Computed values

Compound  Space group  Case  Method  Remark  Result  expt.
sodium perrhenate  I4$_1$/a  -  r2SCAN  -  K/G 2.02; longitudinal speed of sound 3.13 km s⁻¹; transverse acoustic velocity 1.71 km s⁻¹; average elastic wave velocity v$_m$ 1.91 km s⁻¹; T$_D$ 237 K; minimal lattice thermal conductivity (k$_{min}$) 0.64 W/mK  -
Sr2NF  I41/amd  -  HSE06  -  calculated energy band gap 2.00 eV  -
Pmc2$_1$ AlInN$_2$ (010) [wurtzite (10-10)] grown on Cm ScAl$_3$N$_4$ (010) [wurtzite (11-20)]  -  -  r2SCAN+rVV10 with HSE06 band edges  -  valence band offset E$_v$(AlInN$_2$) − E$_v$(ScAl$_3$N$_4$) 0.20 eV; conduction band offset E$_c$(AlInN$_2$) − E$_c$(ScAl$_3$N$_4$) -2.32 eV  -
niobia  Pmmn  -  HSE06  -  calculated minimum vertical gap between the valence and conduction bands 4.62 eV; calculated E$_g$^SOC 3.88 eV; calculated density 4.53 g cm⁻³; energy relative to the most stable decomposition products -73 meV atom⁻¹  Nb2O5 (orthorhombic T-phase, Pbam): band gap = 3.42 eV (powder, UV-vis spectroscopy); Nb2O5 (phase not stated): band gap = 3.4 eV (approximate), density = 4.47 g/cm³ (given as specific gravity)
Hf$_3$GeAs$_2$  Immm  -  r2SCAN  -  E$_f$ -0.96 eV atom⁻¹  -
BaCoO2  Cmcm  -  PBEsol  without LO-TO splitting  ω$_{max}$(Γ) 602 cm^-1  -
Fdd2 TiP$_2$S$_6$ (110) grown on P6$_3$/mmc CaIn$_2$P$_2$ (0001)  -  -  r2SCAN+rVV10 with HSE06 band edges  -  valence band offset E$_v$(TiP$_2$S$_6$) − E$_v$(CaIn$_2$P$_2$) -1.78 eV; conduction band offset E$_c$(TiP$_2$S$_6$) − E$_c$(CaIn$_2$P$_2$) -0.600 eV  -
Mg4IrCu  I422  at 5 GPa  AM05  -  calculated energy band gap 0.00 eV  -
Rh3IrIn4  P4/mmm  193Ir Mössbauer spectrum  r2SCAN  -  isomer shift at Ir nuclei with respect to a metallic Ir absorber -1.50 mm/s  -
Te$_3$SeO$_8$  P$\bar{1}$  p-type carriers  r2SCAN + spin-orbit coupling  -  Seebeck coefficient α for a doping density of 1e+18/cm³ at 300 K 670 μV K⁻¹; Seebeck coefficient α for a doping density of 1e+19/cm³ at 300 K 472 μV K⁻¹; Seebeck coefficient α for a doping density of 1e+20/cm³ at 300 K 275 μV K⁻¹; Seebeck coefficient α for a doping density of 1e+21/cm³ at 300 K 90 μV K⁻¹  -
lithium iodate  P3  -  HSEsol  -  calculated largest energy gap near the Fermi level 5.142 eV; calculated E$_{gap}$ (HOMO-LUMO) 5.142 eV  LiIO3 (P63): optical gap = 4.0 eV (single crystal, approximate one-photon absorption edge)
Ti3BiN  Cmcm  -  r2SCAN  metallic, and in good metals electrons carry most of the heat  K/G 2.15; longitudinal speed of sound 5.03 km s⁻¹; transverse acoustic velocity 2.70 km s⁻¹; average elastic wave velocity v$_m$ 3.01 km s⁻¹; T$_D$ 356 K; minimal lattice thermal conductivity (k$_{min}$) 0.91 W/mK  -